We ran HSE06 on C20H16N4O16Yb2 (space group P-1) and found that its theoretical monolayer bandgap Eg is 3.90 eV. When interstitial C in glassy O66.67Zr33.33 (averaged over sites) is calculated with HSE06 (remark: this method missed its lab check; a learned potential made the glass), the unrelaxed charge transition level from E_VBM, -1 → -2 in the -1 geometry is 4.70 eV, the vertical transition level (-1 → -2), depth below the conduction band minimum is 0.51 eV, the unrelaxed charge transition level from E_VBM, -2 → -1 in the -2 geometry is 2.40 eV, the vertical transition level (-2 → -1), depth below the conduction band minimum is 2.81 eV, the unrelaxed charge transition level from E_VBM, -3 → -2 in the -3 geometry is 2.09 eV and the vertical transition level (-3 → -2), depth below the conduction band minimum is 3.12 eV. We ran r2SCAN+rVV10 on CsGaGeSe3 (space group Cmcm) and found that its n(Cs 5p) per atom summed over filled states is 6.0, its band center ε_5p − E_VBM of occupied Cs states is -9.18 eV, its n(Ga 4s) per atom summed over filled states is 1.0, its band center ε_4s − E_VBM of occupied Ga states is -7.86 eV, its n(Ga 4p) per atom summed over filled states is 1.7 and its n(Ge 4s) per atom summed over filled states is 1.9. When Ca2Ir3O8 (space group R-3m) is calculated with r2SCAN, the Ca 3d partial density of states at the Fermi level per eV per Ca atom is 0.014, the Ir 5d partial density of states at the Fermi level per eV per Ir atom is 0.58 and the O 2p partial density of states at the Fermi level per eV per O atom is 0.13. When Ta5WN6 (space group P-6) is calculated with PET-OMAD-S (machine-learned potential), the bulk modulus K is 308 GPa. When BaTaSbO6 (space group P-31c) is calculated with r2SCAN, the high-frequency relative permittivity is 3.52, the ε0 − ε∞ is 9.02, the refr. index is 1.88, the linear birefringence is 0.214, the sub-bandgap reflectance is 0.093 and the electronic part of the polarisability (αel) is 15.5 Å³ per formula unit. We ran PBEsol on Ba2LaTaO6 (space group C2/m) (+0.5% uniaxial strain along [100]) (remark: doubtful) and found that its electron effective mass m* is 0.73 m_0. We ran r2SCAN on NiPd2 (space group C2/m) and found that its Ni 3d partial density of states at the Fermi level per eV per Ni atom is 0.77 and its Pd 4d partial density of states at the Fermi level per eV per Pd atom is 0.45. When Mg2LaPtGa (space group I4mm) is calculated with PBEsol, the DOS within ~0.2 eV of EF is 0.604 states/eV per atom, the polarization-averaged intraband plasma energy is 4.912 eV, the free-carrier plasma energy in the ab plane is 5.282 eV, the c-axis Drude plasma frequency is 4.071 eV, the ⟨ρλ⟩ (orientational average) is 12.19 10⁻¹⁶ Ω m² and the (ρλ)_ab is 10.36 10⁻¹⁶ Ω m². We ran r2SCAN on MgInGaO4 (space group R3m) and found that its high-frequency relative permittivity is 3.67, its ε0 − ε∞ is 5.71, its refr. index is 1.92, its linear birefringence is 0.056, its sub-bandgap reflectance is 0.099 and its electronic part of the polarisability (αel) is 9.14 Å³ per formula unit. When NaCl-type lanthanum bismuthide is calculated with r2SCAN+rVV10, the bulk modulus K is 53 GPa. In the lab, it shows a bulk modulus of 52 GPa (rock salt (B1), powder, high-pressure synchrotron XRD). We ran anisotropic Eliashberg theory in r2SCAN on MoZn3 (space group Pm-3m) and found that its Tc (anisotropic Eliashberg, r2SCAN, any SOC correction included) is 0.0 K. When Cu4TeSeS2 (space group I-4) is calculated with r2SCAN, the DOS at the Fermi level (SOC included) is 0.70 per eV per atom. When Ca4O(PO4)2 (space group P21) is calculated with r2SCAN, the NLO coefficient d_powder is 0.09 pm/V, the maximum second-order NLO coefficient d for co-polarized fundamental and SH waves is 0.15 pm/V and the Miller δ is 0.015 pm/V. We ran r2SCAN on ZrPtAgIn (space group F-43m) and found that its wavelength of the dip in reflectivity is 560 nm and its R at the reflectance dip is 43 %. We ran HSE06 on a (0001)-cut slab of MnIr2Al4 (thickness ≈ 13 Å, indices referred to the ordered cell) and found that its DOS within ~0.2 eV of EF is 0.310 states/eV per atom, its spin polarisation near the Fermi level is -44.61 % and its maximum atom-resolved spin moment is 3.869 μB. When C14H10N4O4 (space group P-1) is calculated with rVV10, the atomic volume is 10.2 Å³ per atom. In experiments on it, the volume is 10.53 Å³/atom (298 K, diffraction). When C6H16N2O6 (space group P21) is calculated with r2SCAN+rVV10, the conduction-band density-of-states effective mass is 13 m_0, the conduction band effective density of states Nc at 300 K is 1.1e+21 cm^-3, the ΔE to next CB is 0.00 eV, the effective hole mass is 9.4 m_0, the density of states effective mass of holes is 13 m_0 and the valence-band effective DOS at 300 K is 1.2e+21 cm^-3. We ran r2SCAN on Ca2Mg3Ga2 (space group C2/m) and found that its atomic volume is 24.6 Å³ per atom. When MgScInS4 (space group Imma) is calculated with GW (G₀W₀@r2SCAN), the theoretical E_gap is 2.27 eV. We ran r2SCAN+U on LaCoAsO6 (space group C2) and found that its paramagnetic Curie–Weiss temperature is 0.94 K. We ran r2SCAN+rVV10 on the Sc2Al (21-30) surface (space group P63/mmc) and found that its surface formation energy is 1.56 J/m². We ran PBEsol on Cs2SrCaCl6 (space group Fm-3m) and found that its Voigt-Reuss-Hill Poisson ratio ν_VRH is 0.295, its longitudinal sound velocity vl (polycrystalline) is 3.664 km s⁻¹, its vt (polycrystal) is 1.977 km s⁻¹ and its elastic-constant Debye temperature TD is 205.0 K. When La3Ir (space group Pnma) is calculated with r2SCAN, the atomic volume is 31.8 Å³ per atom. We ran r2SCAN on lithium pyrophosphate (Li4P2O7) (space group P-1) and found that its NN P–O separation is 1.51 angstrom and its NN Li–O separation is 1.87 angstrom. We ran r2SCAN on Ba2Ag3Zn2 (space group C2/m) and found that its density of electronic states at εF is 0.65 per eV per atom. When Pd2CuAl (space group P4/mmm) is calculated with r2SCAN, the C_abs/V of a small sphere in water (400–700 nm) is 19 μm²/μm³ and the C_abs/V of a small sphere in water (700–1350 nm) is 3.9 μm²/μm³. When HoPd2Ge (space group Pnma) is calculated with r2SCAN, the resistivity–mean free path product along the worst axis is 47.7 ×10⁻¹⁶ Ω m². We ran r2SCAN on Y4CrGa12 (space group Im-3m) and found that its NN Cr–Ga separation is 2.59 angstrom, its smallest gallium–gallium separation d_min is 2.75 angstrom and its NN Y–Ga separation is 3.04 angstrom. When CsSnS3 (space group P-1) is calculated with r2SCAN+rVV10, the band center ε_3p − E_VBM of occupied S states is -1.98 eV. We ran HSE06 with spin–orbit coupling on GeSn (Sn content 6.25%)/SiGe (Ge content 40.625%) grown on Ge(001) and found that its electron barrier from Ge0.9375Sn0.0625 into Si0.59375Ge0.40625 is -0.391 eV, its hole barrier from Ge0.9375Sn0.0625 into Si0.59375Ge0.40625 is 0.459 eV, its theoretical band gap of Ge0.9375Sn0.0625 is 0.546 eV and its theoretical band gap of Si0.59375Ge0.40625 is 0.614 eV. When a defect pair of a N substitutional on O and an O-site vacancy in hexagonal lanthanum oxide (space group P-3m1) is calculated with PBE0 (remark: N_O–v_O(+6) has rearranged away from the named sites; N_O–v_O(+6) may not be converged; N_O(+4) may not be converged; a level of N_O–v_O may be missing), the binding energy (positive = bound) for (N_O-V_O)^{6+} from N_O^{4+} + V_O^{2+} is -0.58 eV.